First-principles data

Sn3GeSi2N8 (#6), uniaxial strain ε = -1.5% along [010]; PBE; longest N–X distance (X = first-shell neighbor) 2.087 angstrom; average transverse strain 0.243 %
1T-TiS2; an independent-particle absorption spectrum (r²SCAN+D4, shifted to HSE06's gap) (remark: by direct transitions alone, 0.52 eV above the indirect gap); E(α = 1 μm⁻¹) 1.16 eV
Sc5GaN6 (C2/m); PBE; lowest Γ-point phonon frequency excluding acoustic modes (imaginary reported as negative) 90.99 cm^-1
Ga3AlO6 (Cm), +1.5% uniaxial strain along [001], other dimensions held; PBE; average nearest-neighbor distance 1.861 angstrom; d_min(Ga–first shell) 1.847 angstrom; longest Ga–X distance (X = first-shell neighbor) 2.137 angstrom
LiAu2 (I4/mmm); r2SCAN; volumetric mass density 13.86 g/cm^3; energy relative to competing phases 46 meV per atom; cohesive energy 3.19 eV per atom; density of states at the Fermi level 0.22 per eV per atom
Sr2Hg (#139); r²SCAN+rVV10; volumetric mass density 5.47 g/cm^3; energy relative to competing phases -6 meV per atom; cohesive energy 1.96 eV per atom; density of states at the Fermi level 0.68 per eV per atom
B1 ZnO; PET-OMAD-S (machine-learned potential); modulus of rigidity (Hill average) 71.32 GPa; isotropic Young's modulus in the Voigt–Reuss–Hill (VRH) scheme 188.0 GPa; c11 238.9 GPa; c12 138.3 GPa; c44 90.15 GPa; Voigt-Reuss-Hill Poisson ratio ν_VRH 0.318 [measured: ZnO (P63mc): Young's modulus 123.5 GPa (bulk reference value, conventional grain size); ZnO (hexagonal, P63mc): shear modulus 45 GPa (polycrystal, 293 K); ZnO (wurtzite, P63mc): Poisson's ratio 0.353 (single crystal, 298 K, Hill average from single-crystal constants, ultrasonic pulse)]
antifluorite Na2Se (#225), temperature: 300; self-consistent phonons (a learned potential corrected by r²SCAN, on DFT's structure as the potential relaxed it when warm); SCPH lowest static phonon frequency of the superlattice at room temperature with an interatomic potential corrected to the r2SCAN level 47 cm^-1; SCPH static frequency of the lowest cell-doubling phonon at room temperature with an r2SCAN-corrected MLIP 67 cm^-1; static frequency of the lowest Γ-point optical phonon at room temperature from SCPH with an r2SCAN-corrected potential 151 cm^-1; lowest optical phonon frequency at q = 0 in the static limit, if the mode is polar, at room temperature from SCPH with a machine-learned potential corrected to r2SCAN 151 cm^-1; σ^A (300 K, SCPH, r²SCAN-corrected ML potential) 0.30; volume at room temperature from SCPH with an r2SCAN-corrected machine-learned potential 26.66 A^3/atom [measured: volume 26.31 Å³/atom (diffraction)]
Ca2InF7 (Aem2); r2SCAN; magnetic moment per atom 0.00 μB per atom
ScAlN2 (R-3m), -1.6% biaxial strain in the (0001) plane; GLLB-SC; direction-averaged hole mass mh (harmonic mean) 0.542 m₀
NaLi2Sb (Fm-3m); r²SCAN+rVV10; volumetric mass density 3.38 g/cm^3; energy relative to competing phases -15 meV per atom; cohesive energy 2.49 eV per atom
PtBr2 (#58); rev-vdW-DF2; E_f -0.14 eV per atom [measured: PtBr2 (phase not stated): formation enthalpy -82 kJ/mol (298 K)]
RbMnBr3 (#194); r2SCAN; volumetric mass density 4.01 g/cm^3; energy relative to competing phases -17 meV per atom; cohesive energy 3.17 eV per atom [measured: density 3.98 g/cm³ (CsNiCl3 type, 298 K, pycnometry)]
HgZn2SeTe2 (#156); Stillinger-Weber (force field); lowest Γ-point phonon frequency excluding acoustic modes (imaginary reported as negative) 41.12 cm^-1
Lu3Ir2Ge3 (#63); r2SCAN; mean atomic volume 19.0 A^3/atom [measured: volume 19.00 Å³/atom (diffraction)]
Mo2Ru5BeB2 (P4/mbm); r2SCAN; magnetic moment per atom 0.00 μB per atom
Sr3Ga3Si2GeH3 (R3); PET-OMAD-S (machine-learned potential); E_f -0.49 eV per atom
NbSiC2 (#156); PET-MAD-S 1.6 (machine-learned potential); E_f -0.07 eV per atom
ScAlO3 (#161); r²SCAN+rVV10; E_f -3.59 eV per atom
B2 CuPd; PBEsol; volumetric mass density 10.86 g/cm^3; average nearest-neighbor distance 2.565 angstrom; length of lattice vector a 2.962 angstrom; mean bond length between the Pd site and its 8 nearest neighbours 2.565 angstrom [measured: a = 2.988 Å (CsCl type)]
SrPd2H3 (#139); r2SCAN; magnetic moment per atom 0.00 μB per atom
Bi(OH)F2 (P1); HSE06; computed smallest direct band-gap energy Eg,dir 5.69 eV
O3-NaScO2; rev-vdW-DF2; computed smallest direct band-gap energy Eg,dir 4.68 eV
KBeAsO4 (P63); r2SCAN; computed bandgap energy 4.93 eV
Li2V3F8 (R-3m); r²SCAN+rVV10; volumetric mass density 3.51 g/cm^3; energy relative to competing phases 65 meV per atom; cohesive energy 4.97 eV per atom
BaBi3O5Cl (#8); HSE06; computed bandgap energy 2.92 eV
Y4PtTe3 (#221); r²SCAN+rVV10; volumetric mass density 6.98 g/cm^3; energy relative to competing phases 186 meV per atom; cohesive energy 5.25 eV per atom; density of states at the Fermi level 0.72 per eV per atom
cubic Sr2NiMoO6; r²SCAN+U; volumetric mass density 5.78 g/cm^3; energy relative to competing phases -15 meV per atom
1T-PtTe2; PBEsol; volumetric mass density 10.30 g/cm^3; average nearest-neighbor distance 2.695 angstrom; length of lattice vector a 4.047 angstrom; c-axis lattice parameter 5.119 angstrom; mean bond length between the Pt site and its 6 nearest neighbours 2.695 angstrom [measured: density 10.16 g/cm³ (moncheite), a = 4, c = 5.19 Å (hexagonal)]
TiW3Al2C2 (#156); BLYP; N(E) within ~0.2 eV of EF 0.412 states/eV per atom
Li2MnSe2 (#43); r²SCAN+rVV10; max. AM spin splitting 0.18 eV; mean altermagnetic spin-splitting energy ⟨ΔE⟩ 0.029 eV; stabilization energy of the best altermagnetic state over the best non-altermagnetic state 22.4 meV per magnetic atom
InSc2AlO6 (#8); PBE; electron band mass 0.42 m₀